According to PET-MAD-S 1.6 (machine-learned potential), orthorhombic HfNbV2C4 (space group Cmmm, orthorhombic) has a lowest optical phonon frequency at Γ (imaginary shown as negative) of 23.59 cm⁻¹.
According to MACE-MPA-0 (machine-learned potential), Eu10MgCd (space group I4/mmm) has a bulk modulus B of 15 GPa.
According to r2SCAN+rVV10, the (111) surface plane of rocksalt InTe (half a layer of In termination above Te) has a surface energy σ of 0.40 J m-2.
At the r2SCAN+U+rVV10 level, FrFeCl3 (space group C2/c) shows an average volume per atom of 27.8 Å³ per atom.
According to r2SCAN+rVV10 with HSE06 band edges, a Te self-interstitial (Te_i) in tetragonal Al2SiTe (space group I-42d, tetragonal) (in the growth that favours it most) has a charge-state +2 formation energy (EF at the VB maximum) of 2.20 eV, a charge-state +1 formation energy (EF at the VB maximum) of 2.85 eV, a charge-state 0 formation energy (EF at the VB maximum) of 3.11 eV, a charge-state -1 formation energy (EF at the VB maximum) of 4.79 eV and a charge-state -2 formation energy (EF at the VB maximum) of 5.99 eV.
According to DFT-r2SCAN, ZrS2 (space group P21/m) (at 600 K) has a third-order anharmonic force in classically sampled thermal configurations as a percent of the harmonic force of 22, a percent of heat-carrying phonon scattering due to four-phonon processes of 9 and a percentage contribution of tunneling to thermal conductivity of 4.
At the DFT-r2SCAN level, 99Ru Mössbauer spectroscopy of tetragonal Mg2Ru2SnGe (space group P4mm, tetragonal) shows an isomer shift (IS) at the Ru site relative to Ru metal of -0.50 mm/s, an e²qQ for Ru of 0.41 mm/s, a Vzz at the Ru nucleus of 5.24 ×10²¹ V/m² and a Ru-site field-gradient asymmetry parameter of 0.00.
According to DFT-r2SCAN, hexagonal BaPd2Ga (space group P63/mmc, hexagonal) has an average volume per atom of 23.7 Å³ per atom.
At the r2SCAN+rVV10 level, rhombohedral Fr5AgBi2 (space group R-3m, rhombohedral) shows an average volume per atom of 49.0 Å³ per atom.
At the PET-OMat-S (machine-learned potential) level, monoclinic TiRhZn (space group C2/c, monoclinic) shows a lowest optical phonon frequency at Γ (imaginary shown as negative) of 106.0 cm⁻¹.
According to DFT-r2SCAN, trigonal YMgPt2Al2 (space group P-3m1, trigonal) has an unscreened Drude plasma frequency ħω_p of 5.84 eV, a lowest of the three principal unscreened plasma energies of 5.52 eV, a negative of the ratio of the real to the imaginary part of the permittivity at 633 nm of 0.55, an absorptance averaged over the solar spectrum in the opaque limit of 35 % and a light transmittance τv of a 10 nm layer of 42 %.
At the DFT-r2SCAN level, a neutral Fe vacancy (VFe) in trigonal Fe5Si (space group P-3m1, trigonal) (site 2d at 1/3 2/3 0.68, Fe-rich) shows a formation energy E_f of 1.34 eV.
At the DFT-r2SCAN level, monoclinic TlV5S8 (space group Cm, monoclinic) shows an electron effective mass at 19° from c* of 3.6 m_0, an effective mass of electrons at an angle of 19° to the crystallographic a axis of 5.7 m_0 and an electron effective mass along b of 13 m_0.
In experiments on KLaTiO4 (P4/nmm), the band gap is 4.09 eV (powder). According to DFT-HSE06, KLaTiO4 (space group P4/nmm) has a computed band gap of 4.12 eV.
According to DFT-r2SCAN, the Ga–Cr complex (Ga_Si–Cr_i) in c-Si has a binding energy Eb ((Ga_Si–Cr_i)^× formed from Ga_Si′ + Cr_i^•, positive = bound) of 0.58 eV.
At the r2SCAN+U level, orthorhombic CaMnSiO4 (space group Pnma, orthorhombic) (at 300 K) shows an a-axis lattice thermal conductivity of a single 100 nm grain of 2.4 W m-1 K-1, a single-grain lattice thermal conductivity κl (b axis, 100 nm grain) of 3.7 W m-1 K-1 and a lattice thermal conductivity along the c axis within a single 100 nm grain of 3.9 W m-1 K-1.
At the DFT-r2SCAN level, tetragonal Ca3ZnON2 (space group P4/mmm, tetragonal) shows an n-type DOS effective mass of 2.1 m_0, an effective conduction band density of states (300 K) of 7.6e+19 cm^-3, a gap to the next-higher conduction band of 2.82 eV, an effective hole mass of 0.94 m_0, a density of states effective mass of holes of 1.7 m_0 and a NV (300 K) of 5.6e+19 cm^-3.
According to DFT-PBEsol, monoclinic Hf3Ti3Mo2Ga4 (space group C2/m, monoclinic) has an average volume per atom of 16.6 Å³ per atom.
As measured, CaCl2 (Pnnm) has a volume of 28.09 Å³/atom (diffraction). According to DFT-r2SCAN, cubic CaCl2 (space group Fm-3m, cubic) has an average volume per atom of 25.1 Å³ per atom.
According to r2SCAN+rVV10 with HSE06 band edges, PtTeS on WSi2N4 (remark: unreliable, as it has next to no gap) has a conduction-band edge of PtTeS above that of WSi2N4 of -2.199 eV.
At the r2SCAN+U level, orthorhombic ZnMo2O4 (space group Pnma, orthorhombic) shows a modulus of elasticity in shear of 59 GPa and a Young's modulus E of 159 GPa.
At the DFT-r2SCAN level, CsNa2YBi2 (space group Pbcm) shows a computed lowest direct bandgap of 1.47 eV.
According to r2SCAN+rVV10, rhombohedral BaYbPBr (space group R3m, rhombohedral) has a dNN(Yb–P) of 2.82 Å, a dNN(Ba–P) of 3.12 Å and a dNN(Yb–Br) of 3.15 Å.
According to DFT-r2SCAN, orthorhombic Al4GeS7 (space group Pmn21, orthorhombic) has a maximum longitudinal piezoelectric modulus e of 0.47 C m⁻², a magnitude of the hydrostatic piezoelectric strain constant of 7.8 pC/N and a highest thickness coupling coefficient k_t² of 6.3 %.